First-principles data

Calculations on NaNdO$_{2}$ (I4$_{1}$/amd, tetragonal) with GW (G0W0@r²SCAN) (remark: 4f levels left out) yield a computed electronic band gap of 5.6 eV.
Calculations on Ca$_{4}$ZnIn (C2/c, monoclinic) with r²SCAN yield a computed electronic band gap of 0.0 eV.
With HISS, we obtain for ordered Ba$_{0.5}$Sr$_{0.5}$Rh$_2$GeAs (Amm2) a computed electronic band gap of 0.0 eV.
With PBEsol+D3(BJ), we obtain for Rb$_{3}$TlNa$_{2}$Li$_{2}$Te$_{4}$ (Fmm2, orthorhombic) a computed electronic band gap of 2.1 eV.
Calculations on Na$_{2}$Fe$_{2}$OSe$_{2}$ (I4/mmm, tetragonal) with HSE06 yield a computed electronic band gap of 2.6 eV.
Calculations on K5CuP2 (R-3m) with HSE06 yield a computed electronic band gap of 1.8 eV.
With optB86b-vdW, we obtain for LiSbF6 (R-3) a computed electronic band gap of 5.0 eV.
With LDA, we obtain for Na2Bi2O2SSe (P4mm) (+1.5% uniaxial strain along [001], other dimensions held) a computed electronic band gap of 0.8 eV.
Calculations on tetragonal thallium monosulfide (I4/mcm, tetragonal) (on the r2SCAN+rVV10 structure) with HSE06 yield a computed electronic band gap of 1.1 eV. In experiments on TlS (I4/mcm), the band gap is 1.1 eV (single crystal).
With rev-vdW-DF2, we obtain for Ca$_{3}$Zn$_{2}$Ga (P4/mmm, tetragonal) a computed electronic band gap of 0.0 eV.
Calculations on cadmium(II) selenide (R$\bar{3}$m, rhombohedral) with LDA yield a computed electronic band gap of 0.2 eV. As measured, CdSe (P63mc) has a band gap of 1.7 eV (bulk).
Calculations on Ba$_{2}$ZnO$_{2}$Cl$_{2}$ (C2/m, monoclinic) with HSEsol yield a computed electronic band gap of 5.5 eV.
With r²SCAN+SOC, we obtain for GeSiC (100) (I4$_{1}$md, tetragonal) (10.0 Å film) a computed electronic band gap of 0.0 eV.
With vdW-DF2, we obtain for trihafnium tetranitride (C2/m, monoclinic) (-1.5% biaxial strain in the (001) plane) a computed electronic band gap of 1.0 eV. Measurements on unstrained Hf3N4 (I-43d) find a band gap of 2.05 eV (soft X-ray absorption and emission spectroscopy).
Calculations on Sr$_{2}$YNi$_{2}$AlO$_{7}$ (Ima2, orthorhombic) with r²SCAN+U yield a computed electronic band gap of 1.8 eV.
With r²SCAN+rVV10, we obtain for Cu(H$_{3}$PO$_{4}$)$_{2}$(H$_{2}$PO$_{4}$)$_{2}$ (P$\bar{1}$, triclinic) a computed electronic band gap of 2.0 eV.
With HSE06, we obtain for YPbO$_{2}$Cl (I4mm, tetragonal) (on the lattice of LaPbO2Cl) a computed electronic band gap of 4.0 eV.
With HSE06, we obtain for C$_{14}$H$_{13}$BrN$_{2}$PdS (P$\bar{1}$, triclinic) a computed electronic band gap of 2.3 eV.
Calculations on SrBiCuSe$_{3}$ (P2$_{1}$/m, monoclinic) with HSE06 yield a computed electronic band gap of 1.6 eV.
Calculations on LiVOsSi (F$\bar{4}$3m, cubic) with HSE06 yield a computed electronic band gap of 0.9 eV.
With GLLB-SC, we obtain for BiSbO$_{3}$ (Pna2$_{1}$, orthorhombic) (-3% uniaxial strain along [100]) a computed electronic band gap of 4.3 eV.
Calculations on K4Cu2AsSb (Amm2) with RS-DDH yield a computed electronic band gap of 1.9 eV.
With DD-RSH-CAM, we obtain for Sc2O3 (R-3c) a computed electronic band gap of 7.5 eV. When Sc2O3 (Ia-3) is measured, the band gap is 6.3 eV.
Calculations on CsOH·3H$_{2}$O (P2$_{1}$/c, monoclinic) with r²SCAN+rVV10 yield a computed electronic band gap of 5.3 eV.
Calculations on ammonium azide (Pmna, orthorhombic) with r²SCAN+rVV10 yield a computed electronic band gap of 4.6 eV.
With HSE06, we obtain for Na$_{2}$ThGeS$_{4}$ (P2/m, monoclinic) a computed electronic band gap of 2.2 eV.
Calculations on antifluorite disodium selenide (on the r2SCAN+rVV10 structure) with HSE06 yield a computed electronic band gap of 3.0 eV.
Calculations on GeSbTe$_{3}$ (R3m, rhombohedral) with HSE03+SOC yield a computed electronic band gap of 0.0 eV.
Calculations on Li2CaSiO4 (I-42m) with r²SCANh yield a computed electronic band gap of 7.2 eV.
Calculations on BaCdP$_{4}$O$_{12}$ (P2$_{1}$/c, monoclinic) with HSE06 yield a computed electronic band gap of 6.6 eV.
With MS0, we obtain for gold (+1.5% uniaxial strain along [111], other dimensions held) a computed electronic band gap of 0.0 eV. Experimentally, unstrained Au (Fm-3m) has a band gap of 0 eV (a metal, no gap).
With PBEsol, we obtain for LuTl$_{2}$InCl$_{6}$ (R3, rhombohedral) a computed electronic band gap of 3.3 eV.